PET-OMAD-S (machine-learned potential) predicts that GeSi3 in R3m has a softest optical mode frequency at q = 0 (negative if unstable) of 84.45 cm^-1, a directionally averaged linear coefficient of thermal expansion (CTE) at 300 K of 3.380 ×10⁻⁶ K⁻¹, an in-plane (⊥ c) coefficient of linear thermal expansion at 300 K of 3.222 ×10⁻⁶ K⁻¹, an α_c at 300 K of 3.695 ×10⁻⁶ K⁻¹, a thermodynamic Grüneisen parameter γ_th at 300 K of 0.495 and a heat capacity at 300 K under constant pressure of 83.68 J/(mol K).

Experiment gives InN (P63mc) at ambient pressure a linear thermal expansion coefficient of 3.83 10⁻⁶/K (in the basal plane, 300 K, handbook value) and a linear thermal expansion coefficient of 3 10⁻⁶/K (along c). Experiment gives InN (wurtzite, P63mc) at ambient pressure a linear thermal expansion coefficient of 3.8 10⁻⁶/K (298 K) and a heat capacity of 41.87 J/(mol K) (300 K). PBEsol gives InN (pressurized to 3 GPa) a softest optical mode frequency at q = 0 (negative if unstable) of 81.82 cm^-1, a directionally averaged linear coefficient of thermal expansion (CTE) at 300 K of 3.088 ×10⁻⁶ K⁻¹, an in-plane (⊥ c) coefficient of linear thermal expansion at 300 K of 3.171 ×10⁻⁶ K⁻¹, an α_c at 300 K of 2.924 ×10⁻⁶ K⁻¹, a thermodynamic Grüneisen parameter γ_th at 300 K of 0.649 and a heat capacity at 300 K under constant pressure of 38.82 J/(mol K).

PET-OMAD-S (machine-learned potential) predicts that AuCu3-type MgPd3 has a softest optical mode frequency at q = 0 (negative if unstable) of 141.2 cm^-1, a directionally averaged linear coefficient of thermal expansion (CTE) at 300 K of 10.08 ×10⁻⁶ K⁻¹, a thermodynamic Grüneisen parameter γ_th at 300 K of 1.697, a heat capacity at 300 K under constant pressure of 95.80 J/(mol K) and an entropy at 298.15 K of 137.00 J/(mol K).

Experiment gives AlCuO2 (R-3m) a linear thermal expansion coefficient of 11 10⁻⁶/K (delafossite, along a) and a linear thermal expansion coefficient of 4.1 10⁻⁶/K (delafossite, along c). PET-OMAD-S (machine-learned potential) gives 3R-AlCuO2 a softest optical mode frequency at q = 0 (negative if unstable) of 142.6 cm^-1, a directionally averaged linear coefficient of thermal expansion (CTE) at 300 K of 6.786 ×10⁻⁶ K⁻¹, an in-plane (⊥ c) coefficient of linear thermal expansion at 300 K of 10.58 ×10⁻⁶ K⁻¹, an α_c at 300 K of -0.803 ×10⁻⁶ K⁻¹, a thermodynamic Grüneisen parameter γ_th at 300 K of 1.172 and a heat capacity at 300 K under constant pressure of 71.84 J/(mol K).

In experiments on CaF2 (cubic, Fm-3m) at ambient pressure, the linear thermal expansion coefficient is 18.85 10⁻⁶/K (single crystal, 300 K). In experiments on CaF2 (fluorite, Fm-3m) at ambient pressure, the Grüneisen parameter is 1.833 (298 K, pulse ultrasonic) and the standard entropy is 68.87 J/(mol K) (298.15 K). In experiments on CaF2 (fluorspar, Fm-3m) at ambient pressure, the heat capacity is 68.7 J/(mol K) (303 K). PBE gives fluorite CaF2 (pressurized to 16 GPa) a softest optical mode frequency at q = 0 (negative if unstable) of 333.2 cm^-1, a directionally averaged linear coefficient of thermal expansion (CTE) at 300 K of 9.218 ×10⁻⁶ K⁻¹, a thermodynamic Grüneisen parameter γ_th at 300 K of 1.416, a heat capacity at 300 K under constant pressure of 62.73 J/(mol K) and an entropy at 298.15 K of 57.69 J/(mol K).

PBEsol gives Ca3NTl in Pm-3m, No. 221 a softest optical mode frequency at q = 0 (negative if unstable) of 89.21 cm^-1, a directionally averaged linear coefficient of thermal expansion (CTE) at 300 K of 14.55 ×10⁻⁶ K⁻¹, a thermodynamic Grüneisen parameter γ_th at 300 K of 1.367, a heat capacity at 300 K under constant pressure of 120.45 J/(mol K) and an entropy at 298.15 K of 175.25 J/(mol K).

PET-OMAD-S (machine-learned potential) gives BiCdK in P4/nmm, No. 129 a softest optical mode frequency at q = 0 (negative if unstable) of 30.09 cm^-1, a directionally averaged linear coefficient of thermal expansion (CTE) at 300 K of 30.86 ×10⁻⁶ K⁻¹, an in-plane (⊥ c) coefficient of linear thermal expansion at 300 K of 42.04 ×10⁻⁶ K⁻¹, an α_c at 300 K of 8.493 ×10⁻⁶ K⁻¹, a thermodynamic Grüneisen parameter γ_th at 300 K of 1.470 and a heat capacity at 300 K under constant pressure of 76.77 J/(mol K).

PBEsol gives Al5Mo in P6_322, No. 182 a softest optical mode frequency at q = 0 (negative if unstable) of 148.7 cm^-1, a directionally averaged linear coefficient of thermal expansion (CTE) at 300 K of 10.32 ×10⁻⁶ K⁻¹, an in-plane (⊥ c) coefficient of linear thermal expansion at 300 K of 10.78 ×10⁻⁶ K⁻¹, an α_c at 300 K of 9.404 ×10⁻⁶ K⁻¹, a thermodynamic Grüneisen parameter γ_th at 300 K of 1.628 and a heat capacity at 300 K under constant pressure of 134.22 J/(mol K).

When O4TaY (P2/c) is measured, the standard entropy is 115.6 J/(mol K) (M' monoclinic, powder, 298 K, cryogenic heat capacity measurements). When O4TaY (C2/c) is measured, the linear thermal expansion coefficient is 10 10⁻⁶/K (polycrystal, 298 to 1673 K, push-rod dilatometry). PBEsol predicts that M'-O4TaY in P2/c, No. 13 has a softest optical mode frequency at q = 0 (negative if unstable) of 119.7 cm^-1, a directionally averaged linear coefficient of thermal expansion (CTE) at 300 K of 7.641 ×10⁻⁶ K⁻¹, a thermodynamic Grüneisen parameter γ_th at 300 K of 1.329, a heat capacity at 300 K under constant pressure of 114.96 J/(mol K) and an entropy at 298.15 K of 114.12 J/(mol K).

In experiments on AlHfPd2 (cubic Heusler, Fm-3m) at ambient pressure, the linear thermal expansion coefficient is 14 10⁻⁶/K (293 to 723 K, high-temperature powder x-ray diffraction). PBEsol gives Heusler AlHfPd2 in Fm-3m, No. 225 (pressurized to 4 GPa) a softest optical mode frequency at q = 0 (negative if unstable) of 88.89 cm^-1, a directionally averaged linear coefficient of thermal expansion (CTE) at 300 K of 10.05 ×10⁻⁶ K⁻¹, a thermodynamic Grüneisen parameter γ_th at 300 K of 2.260, a heat capacity at 300 K under constant pressure of 98.56 J/(mol K) and an entropy at 298.15 K of 159.76 J/(mol K).

PET-OMAD-S (machine-learned potential) gives CdMgSe2 in R-3m, No. 166 a softest optical mode frequency at q = 0 (negative if unstable) of 72.78 cm^-1, a directionally averaged linear coefficient of thermal expansion (CTE) at 300 K of 17.64 ×10⁻⁶ K⁻¹, an in-plane (⊥ c) coefficient of linear thermal expansion at 300 K of 12.81 ×10⁻⁶ K⁻¹, an α_c at 300 K of 27.31 ×10⁻⁶ K⁻¹, a thermodynamic Grüneisen parameter γ_th at 300 K of 1.859 and a heat capacity at 300 K under constant pressure of 99.16 J/(mol K).

PET-OMAD-S (machine-learned potential) gives SrWS4 in I41/a a softest optical mode frequency at q = 0 (negative if unstable) of 39.86 cm^-1, a directionally averaged linear coefficient of thermal expansion (CTE) at 300 K of 15.57 ×10⁻⁶ K⁻¹, a thermodynamic Grüneisen parameter γ_th at 300 K of 1.154, a heat capacity at 300 K under constant pressure of 137.76 J/(mol K) and an entropy at 298.15 K of 213.48 J/(mol K).